Laboratory data

formula, source, unit cell volume [Å³]
"Na2S2O6 (K1_1 type, P321, Z = 3)", experimental, 422.9
"Ni3Ti (η, D0_24, P63/mmc, 16 atoms per cell)", experimental, 185.9
"Li3TaO4 (P2/c, 16 atoms per cell, diffraction)", experimental, 150.4
"Sr3Ru2O7 (body-centred tetragonal, n=2 Ruddlesden-Popper, I4/mmm, Z = 2, single crystal)", experimental, 313.7
"Tb3Fe5O12 (Ia-3d, Z = 8, diffraction)", experimental, 1923
"AmSiO4 (ZrSiO4 type, I41/amd, Z = 4)", experimental, 292.6
"GdB6 (CaB6 type, Pm-3m, Z = 1)", experimental, 69.48
"Pb3P2S8 (cubic acentric Pb3P2S8, P213, 52 atoms per cell, 300 K, X-ray diffraction)", experimental, 1304
"NH8ZnC3PO6 (P21/c, Z = 4, 297 K, diffraction)", experimental, 739.2
"ErAl2 (Fd-3m, 24 atoms per cell, single crystal, X-ray powder diffraction)", experimental, 472.9
"Nb5Ge3 (W5Si3 type, I4/mcm, Z = 4, phase composition given as NbGe0.54)", experimental, 529.5
"H4C6BrClO (I41/a, Z = 16, 200 K, diffraction)", experimental, 2733
"PbWO4 (stolzite, I41/a, Z = 4)", experimental, 359.8
"UPt2 (Cmcm, Z = 4, diffraction)", experimental, 223.3
"Cs3Er2I9 (P63/mmc, Z = 2, diffraction)", experimental, 1294
"Dy3Al5O12 (garnet, Ia-3d, 160 atoms per cell)", experimental, 1746
"CoGa (CsCl type, Pm-3m, Z = 1)", experimental, 23.89
"PmPo (Fm-3m, 8 atoms per cell, diffraction)", experimental, 257.3
"CuInSe2 (chalcopyrite, I-42d, Z = 4)", experimental, 388
"TiCl2 (CdI2 type, P-3m1, Z = 1)", experimental, 64.43
"Zn2NiP2H8O12 (Pnma, Z = 4, 293 K, diffraction)", experimental, 965
"Si3Os2 (P-4c2, Z = 4, diffraction)", experimental, 275
"Hf (P63/mmc, 2 atoms per cell, diffraction)", experimental, 44.76
"UOS (P4/nmm, 6 atoms per cell)", experimental, 98.76